Computed values

DFT-PBEsol gives rock-salt lead monotelluride (remark: without LO-TO splitting) a top optical phonon of 46 cm-1. Experiment gives PbTe (Fm-3m) a highest zone-centre phonon of 25.81 cm⁻¹ (rocksalt, single crystal, 100 K, inelastic neutron scattering).